First-principles data

- Ba2LaMoO6 in C2/m: r²SCAN+U and HSE06 highest longitudinal-optic (LO) polar mode frequency 718 cm^-1
- hexagonal MoN₂ in P6₃/mmc, hexagonal, -2.4% uniaxial deformation along [112̄0]: DD-RSH-CAM theoretical E_g (direct) 1.579 eV
- monoclinic Zr₂(PO₄)₂(SeO₄) in Cc, monoclinic: DFT (r2SCAN) (remark: has imaginary modes) optical permittivity ε_opt 2.86, index of refraction (n) 1.69, double refraction 0.028, sub-gap reflectivity R 0.066, electronic part of the polarisability (α_el) 24.6 Å³ per formula unit, highest longitudinal-optic (LO) polar mode frequency 1202 cm^-1
- melt-quenched amorphous Ge₃₃.₃₃O₆₆.₆₇ (at.%), electrons trapped by the film itself, site-averaged: hybrid DFT (HSE06) (remark: this method failed its lab check; a learned potential made the glass) effective correlation energy U for charge state -1 -1.04 eV
- tetragonal Nb₂Ru₃Ga in P4/mmm, tetragonal: DFT (r2SCAN) interband ε_2 averaged over 800–2500 nm 29
- orthorhombic Na₂V₃O₅(PO₄)₂ in Pccn, orthorhombic: r²SCAN+U mean atomic volume 12.7 A^3/atom
- monoclinic SnO₂ in Cc, monoclinic: DFT-PBEsol mean atomic volume 22.2 A^3/atom; vs lab value: SnO2 (P42/mnm): volume 11.92 Å³/atom (diffraction)
- rhombohedral ScIn₃S₆ in R3, rhombohedral: DFT (r2SCAN) static dielectric constant ε_0 19.9
- BaVAs2O8 in C2/m, (100) surface, 4.1 Å film: r²SCAN+SOC largest local magnetic moment (spin contribution) 0.325 μ_B, max. abs. orbital moment on a single atom 0.004 μ_B
- tetragonal Fr₂SnCl₄ in I4/mmm, tetragonal: r²SCAN+rVV10 principal component of the electric field gradient at the francium site -5.27 ×10²¹ V/m², francium electric field gradient (EFG) asymmetry parameter 0.00, principal component of the electric field gradient at the tin site 0.124 ×10²¹ V/m², tin electric field gradient (EFG) asymmetry parameter 0.00
- monoclinic AgZnSb in C2/m, monoclinic: DFT (r2SCAN) n(Ag 4d) per atom summed over filled states 9.9, silver 4d band centre (filled states only, Fermi level at zero) -5.02 eV, n(Zn 3d) per atom summed over filled states 10, zinc 3d band centre (filled states only, Fermi level at zero) -7.81 eV, n(Sb 5s) per atom summed over filled states 1.8, antimony 5s band centre (filled states only, Fermi level at zero) -9.61 eV
- hexagonal ZrS in P6₃/mmc, hexagonal: DFT (r2SCAN) interband ε_2 averaged over 800–2500 nm 34
- tetragonal ordered In₀.₅Al₀.₅P in P4̄m2, tetragonal, temperature: 300: Boltzmann equation in r²SCAN+rVV10 r²SCAN+rVV10 κ_l,avg at T = 300 K 37.6 W/mK, lowest principal lattice thermal conductivity at 300 K from the phonon Boltzmann equation with r2SCAN force constants 28.95 W/mK, max/min LTC anisotropy at 300 K (DFT-r2SCAN + BTE) 1.45, average frequency-normalised phonon linewidth at 300 K (Boltzmann transport, r2SCAN) 0.57 %, relative coherence contribution to the lattice thermal conductivity at 300 K (BTE, r2SCAN) 0.20 %
- orthorhombic Pr₃OsO₇ (001) in Cmcm, orthorhombic, Pr₂O₃-terminated, with 2 O beneath, from the bulk band edges: DFT (r2SCAN) (remark: 4f levels left out) conduction band minimum below the vacuum level 2.28 eV
- monoclinic NaZrVO₅ in C2/c, monoclinic: r²SCAN shifted to the HSE06 gap zero-frequency electronic refractive index 1.97, optical permittivity ε_opt 3.88, n at 589 nm 2.02, double refraction at long wavelengths 0.098, birefringence Δn at 589 nm 0.107, V-number 24
- Sr2HfVO6 in C2/m: r²SCAN+U shifted to the HSE06 gap zero-frequency electronic refractive index 2.11, optical permittivity ε_opt 4.45, n at 589 nm 2.18, double refraction at long wavelengths 0.088, birefringence Δn at 589 nm 0.114, photon energy hν at the 1 per micron onset of direct absorption 2.55 eV